Calculated properties

Crystal	Space group	Case	experiment	Method	Remark	Result
BaSr2GaO4F	I4/mcm, tetragonal	(112) face, terminated by half a layer of Ba2Sr2O2, with 2 O beneath, from the bulk band edges	-	r²SCAN	-	surface ionization energy 3.26 eV
hexagonal La2O3	-	vacant O site next to a vacant La site	-	r²SCAN	v_La–v_O(-5) may not be converged	binding energy (positive if they attract) (v_La(-3) + v_O(-2) → v_La–v_O(-5)) -0.53 eV
LiAgHgI4	I-4, tetragonal	-	-	r2SCAN+rVV10	-	mean Bader basin volume (Li) 4.1 Å³; mean Bader basin volume (Ag) 25.4 Å³; mean Bader basin volume (Hg) 28.1 Å³; mean Bader basin volume (I) 48.3 Å³
CaAu3	Pmmn	-	-	r²SCAN	-	unscreened plasma energy of free electrons 5.93 eV; least unscreened plasma energy over polarisations 5.70 eV; plasmonic quality −ε1/ε2 at 633 nm 0.82; sunlight absorbed by an opaque piece 31 %; daylight through a 10 nm film 35 %; width of hyperbolic range 0.00 eV
Pb2SiS4	P2_1/m, monoclinic	-	-	HSE06	-	mean distance from the Pb site to its 6 nearest neighbours 3.102 Å
CoSi on amorphous ZrO2	-	-	-	r²SCAN	a learned potential made the glass	work function of the parted electrode 4.57 eV; unrelaxed work of separation 1.49 J/m²
Rb3NiH6	Fm-3m, cubic	-	-	PET-OMat-S (machine-learned potential)	without LO-TO splitting	top optical phonon 1488 cm-1
Ga3Al2As5	I-4m2	on the lattice of Ga3Al2P5	Al0.40Ga0.60As (alloy, F-43m): band gap 1.92 eV (film, 296 K, band-edge photoluminescence peak energy, composition by AES)	PBEsol	-	calculated smallest direct gap 1.230 eV
R-3m RbSmS2(10-14) on P21/c La2SiO5(010)	-	-	-	r2SCAN+rVV10 with HSE06 band edges	4f levels left out	valence offset (film less substrate) 2.02 eV; conduction offset (film less substrate) -1.13 eV
KGd(SO4)2·H2O	P21/c	-	K2Gd2(SO4)4(H2O)2 (phase not stated): density 3.503 g/cm³ (289 K)	r²SCAN	-	energy above hull 0.0 meV/atom; cohesive energy 4.75 eV/atom; density 3.53 g/cm³
MgNiAl2	Cmcm, orthorhombic	-	-	r²SCAN	-	elastic constant (C44) 39.3 GPa; elastic constant (C55) 79.7 GPa; elastic constant (C66) 63.4 GPa
Ta2PdSe6	C2/m, monoclinic	mobile holes (h⁺)	-	HSE06 + SOC	-	Seebeck coefficient at 600 K (doping 1e+18 per cm³) -12 μV/K; Seebeck coefficient at 600 K (doping 1e+19 per cm³) -11 μV/K; Seebeck coefficient at 600 K (doping 1e+20 per cm³) -7 μV/K; Seebeck coefficient at 600 K (doping 1e+21 per cm³) 5 μV/K
NiOsO4	Cmmm, orthorhombic	u: 6.5, j: 0.93, double counting: following, bands: pbesol, kelvin: 600	-	PBEsol+DMFT at 600 K with U = 6.5 eV and J = 0.93 eV, paramagnetic	-	paramagnet's gap by DMFT 0.0 eV; mass enhancement by DMFT 4.53; electronic heat capacity coefficient γ by DMFT, per formula unit 40.8 mJ/(mol K²); paramagnet's largest lasting local moment along one axis by DMFT 1.11 μB; largest instantaneous local moment along one axis by DMFT 1.57 μB
InGaAs2	P3m1, trigonal	with the lattice vectors of InGaSb2	-	vdW-DF2	-	lowest optical phonon at the zone centre (negative if imaginary) 45.31 cm⁻¹
CaMg3SiN4	I4_1/a, tetragonal	Al on the Mg site, at (0.03, 0.09, 0.56), Wyckoff 16f, defect E_form minimized over allowed chemical potentials	-	r2SCAN with HSE06 band edges	-	formation energy with Fermi level at valence band top (charge +1) -2.07 eV; formation energy with Fermi level at valence band top (charge 0) 1.47 eV; formation energy with Fermi level at valence band top (charge -1) 5.29 eV
CuPdS2	Pmna	-	-	r²SCAN	-	net moment 0.00 μB/atom
Ca2WO5	P2_1/c, monoclinic	conduction electrons	-	r2SCAN + SOC	-	highest power factor over relaxation time (300 K) 15 ×10¹⁰ W/(m K² s); highest power factor over relaxation time (600 K) 25 ×10¹⁰ W/(m K² s); highest power factor over relaxation time (900 K) 27 ×10¹⁰ W/(m K² s)
Ca3MgIn	Cmcm, orthorhombic	-	-	r²SCAN	-	mean Bader charge (Ca) 1.18 e; mean Bader charge (Mg) -1.13 e; mean Bader charge (In) -2.43 e
AcReH9	P6_3/mmc, hexagonal	-	-	r²SCAN	-	energy of formation -0.27 eV/atom
BaSrS2	R-3m, rhombohedral	mobile holes (h⁺)	-	r2SCAN + SOC	-	Seebeck coefficient at 300 K (doping 1e+18 per cm³) 565 μV/K; Seebeck coefficient at 300 K (doping 1e+19 per cm³) 369 μV/K; Seebeck coefficient at 300 K (doping 1e+20 per cm³) 191 μV/K; Seebeck coefficient at 300 K (doping 1e+21 per cm³) 86 μV/K
CaxSr1−xO (x = 0.631)	Fm-3m, cubic	random substitutional alloy	-	HSE06	-	calculated band gap with spin-orbit coupling 5.05 eV; calculated least direct gap 5.30 eV; calculated gap bowing 0.24 eV
TeO2	P-1, triclinic	-	TeO2 (P43212): highest zone-centre phonon 786 cm⁻¹ (single crystal, 85 K, Raman scattering)	r²SCAN	without LO-TO splitting	top optical phonon 737 cm-1
ScTaC2	R-3m, rhombohedral	-	-	r²SCAN	-	net moment 0.00 μB/atom
CeCdAsN	P4/nmm	-	-	r²SCAN	-	electron density of states mass 14 m_e; effective density of conduction states at 300 K 1.3e+21 per cm³; distance to the next conduction band 0.00 eV; hole mass 0.40 m_e; hole density of states mass 0.91 m_e; effective density of valence states at 300 K 2.2e+19 per cm³